Computed values

crystal  symmetry  case  theory  result  lab value
Sb$_2$SnTe$_4$  #186  -  r2SCAN+rVV10  formation energy -0.2 eV/atom  Sb2SnTe4 (R-3m): formation enthalpy -143.6 kJ/mol (powder, 298 K, EMF of concentration cells)
TiFe7  Pmmm  -  r2SCAN+DMFT at 600 K with a fixed double counting, paramagnetic, with an assumed rate for phonons  resistivity at 600 K by DMFT 89 μΩ cm; paramagnet's Seebeck coefficient at 600 K by DMFT 6 μV/K  -
LaMg5Zn2  Immm  -  r2SCAN  elastic constant (C11) 52.7 GPa; elastic constant (C12) 36.7 GPa; elastic constant (C13) 45.8 GPa; elastic constant (C22) 91.3 GPa; elastic constant (C23) 17.6 GPa; elastic constant (C33) 84.7 GPa  -
Cd$_5$OS$_4$(1 0 0) slab  #119  -  r2SCAN+rVV10  surface semilocal electron affinity 5.09 eV; surface semilocal ionisation energy 6.26 eV  -
Ga$_8$InMg$_2$  #123  -  r2SCAN  states at the Fermi level 0.33 per eV per atom  -
HgSeTe$_4$Zn$_4$  #1  (001) biaxial strain, ε = +2.4%  HSE06  longest distance from Te to its first shell of neighbours 2.848 Å; strain normal to the (001) plane -2.151 %  -
Zr4FeN2  Cmcm  (021) surface  r2SCAN  work function 3.1 eV  -
ordered GeSe$_{0.5}$Te$_{0.5}$  #31  -  evGW0@PBEsol  calculated band gap 0.7 eV  -
Ca$_2$NiY  #63  -  r2SCAN  density 3.05 g/cm³; energy above competing phases 18 meV/atom; cohesive energy 3.40 eV/atom; states at Fermi level 0.76 per eV per atom  -
Pd$_2$ScSi  #63  -  r2SCAN  shear modulus 61.4 GPa; Young's modulus 162 GPa; Poisson ratio 0.32; density 7.47 g/cm³; hydrostatic bulk modulus 151 GPa; universal anisotropy index 1.4  -
K$_3$O$_3$SV  #11  hydrogen interstitial defect, in the growth limit that most favours this defect  r2SCAN with HSE06 band edges  formation energy with Fermi level in mid gap 1.06 eV  -
Pb4(BO3)2(SO4)  P21/c  -  PBEsol  formation energy -1.7 eV/atom  -
CaF$_6$InV  #149  -0.75% uniaxial strain parallel to [0001]  HSE06  lowest optical phonon at the zone centre (negative if imaginary) 50.25 cm⁻¹  -
As$_3$La$_4$O$_4$(1 0 0) slab  #38  terminated by half a layer of LaO, with As beneath  r2SCAN  surface energy 0.8 J/m2  -
NbWMoCr  F-43m  -  r2SCAN  magnetic moment 0.0 μB/atom  -
Ag$_3$FO$_4$Se  #215  -  HSE06  calculated smallest direct gap 3.053 eV  -